| compound | space group | case | method | remark | result | measured |
|---|---|---|---|---|---|---|
| Ta5Mo | P4/mmm | - | r²SCAN | - | states at Fermi level with spin-orbit coupling 1.05 per eV per atom | - |
| Ca3Ga2N4 | C2/c | Ca antisite on the Ga site (Ca_Ga) | r²SCAN with HSE06 band edges | further charges may be stable | zero phonon line (electron capture at charge 0) 2.50 eV; relaxation energy (electron capture at charge 0) 0.66 eV; mean phonon energy (electron capture at charge 0) 53 meV; lower bound on the Huang Rhys factor (electron capture at charge 0) 12.5; classical barrier to nonradiative capture (electron capture at charge 0) 1.28 eV; emission peak if radiative (electron capture at charge 0) 1.84 eV | - |
| Bi (01-12)/WSe2 monolayer contact | - | - | r²SCAN+rVV10 | - | unrelaxed work of separation 0.337 J/m²; spacing 3.44 Å; work function of the contact 4.08 eV; change of vacuum level on adding the sheet 0.112 eV | - |
| rock-salt BP | - | - | PET-OMat-S (machine-learned potential) | without LO-TO splitting | highest zone-center phonon frequency 248 cm-1 | BP (zinc blende, F-43m): highest zone-centre phonon = 794 cm⁻¹ (300 K, Raman scattering) |
| α-ZrNI | Pmmn | - | HSE06 | - | electronic permittivity 5.60; refractive index 2.37; birefringence 0.434; reflectance below the gap 0.165; electronic polarisability 10.5 Å³ per formula unit | - |
| BaGeF6 | R-3m | - | r²SCAN with HSE06 band edges | only lower bounds | p type limit above valence band 0.11 eV | - |
| Y5SbAs4 | Immm | - | MS-PBEl | - | density of states within about 0.2 eV of the Fermi level 0.106 states/eV per atom | - |
| La5Sn4 | C2/m | - | HSE06 | - | calculated band gap 0.00 eV | - |